First-principles data

When Cd3GeLi2Se3Te3 (space group No. 1) (bands: hse06, direction: fastest, kelvin: 300, field: 100, length: 50) is calculated with ensemble Monte Carlo (on r2SCAN's valleys corrected by HSE06), the electron mobility along the field by Monte Carlo is 190 cm²/(V s). We ran r2SCAN on the O5Ta2 (021) surface (space group No. 55) (terminated by O over TaO) and found that its filled surface states above valence top is 0.34 eV and its tensile surface stress averaged over directions is 0.5 N/m. We ran r2SCAN+rVV10 on Nb2O6Sn (space group No. 15) and found that its bulk modulus is 114 GPa. We ran MVS on HfSe3TeV (space group No. 6) (ferromagnetic configuration) and found that its magnetic moment is 0.20 μB per atom. We ran r2SCAN on HoK2O8PW (space group No. 73) (remark: 4f levels left out) and found that its energy above hull is 0.0 meV/atom, its density is 4.76 g/cm³ and its formation energy with spin-orbit coupling is -2.823 eV/atom. We ran r2SCAN+rVV10 on CsFe2S3 (space group No. 63) and found that its rms displacement along one axis at 0 K (Cs) is 0.048 Å, its rms displacement along one axis at 0 K (Fe) is 0.047 Å and its rms displacement along one axis at 0 K (S) is 0.057 Å. When unstrained BaZrO3 (cubic perovskite, Pm-3m) is measured, the highest zone-centre phonon is 520 cm⁻¹ (ceramic, IR spectroscopy). When cubic BaZrO3 (space group Pm-3m) (+3% shear strain between [110] and [001]) is calculated with SG4 (remark: without LO-TO splitting), the highest zone-center phonon is 513 cm⁻¹. When Au2Cu3Pd3 (space group No. 47) is calculated with r2SCAN, the elastic constant (C44) is 61.1 GPa, the elastic constant (C55) is 78.4 GPa and the elastic constant (C66) is 66.0 GPa. When SSe2TeZn4 (space group No. 121) (-1% axial strain in the [001] direction) is calculated with r2SCAN0+SOC, the volume is 23.1 Å³ per atom. When MoRuSi (space group No. 187) is calculated with r2SCAN+rVV10, the volume is 13.9 Å³ per atom. We ran r2SCAN on Al5SrZn2 (space group No. 71) and found that its formation energy is -0.17 eV per atom. When the AgLa4O7 (01-1) surface (space group No. 2) is calculated with r2SCAN, the surface energy is 0.83 J/m².